{"formula": "orthorhombic iron disulphide", "measured": "volume = 13.61 Å³/atom (diffraction)", "xc": "r²SCAN", "volume [Å³ per atom]": 13.5}
{"formula": "La2Ir", "sg": "Pnnm", "xc": "MACE-MPA-0 (machine-learned potential)", "volume [Å³ per atom]": 33.6}
{"formula": "Hf3Co2Si3 (hafnium cobalt silicide)", "sg": "Cmcm", "xc": "r²SCAN", "volume [Å³ per atom]": 15.0}
{"formula": "Ca-Rh-Bi compound CaRhBi2", "sg": "P4/nmm", "xc": "LDA", "volume [Å³ per atom]": 23.8}
{"formula": "Gd2Ni2O5 (gadolinium nickel oxide)", "sg": "P-1", "xc": "r²SCAN+U", "volume [Å³ per atom]": 12.8}
{"formula": "Ta-Ni-Al compound TaNi3Al2", "sg": "P4/mmm", "xc": "r²SCAN", "volume [Å³ per atom]": 12.5}
{"formula": "Na3Pu2Cl8", "sg": "C2/m", "xc": "r²SCAN+rVV10", "volume [Å³ per atom]": 27.4}
{"formula": "V-Ni-Cu compound VNi2Cu", "sg": "P4/mmm", "xc": "r²SCAN", "volume [Å³ per atom]": 11.3}
{"formula": "rock-salt yttrium monoselenide", "measured": "volume = 23.76 Å³/atom (diffraction)", "xc": "PET-OMAD-S (machine-learned potential)", "volume [Å³ per atom]": 23.0}
{"formula": "Hf6AlSn2", "sg": "P-62m", "xc": "r²SCAN", "volume [Å³ per atom]": 21.5}
{"formula": "FeLi3Nb3Os2Sn3", "sg": "Imm2", "xc": "MACE-MPA-0 (machine-learned potential)", "volume [Å³ per atom]": 15.3}
{"formula": "C12H10CoN6O6", "sg": "P2_1/c", "xc": "r²SCAN+rVV10", "volume [Å³ per atom]": 9.9}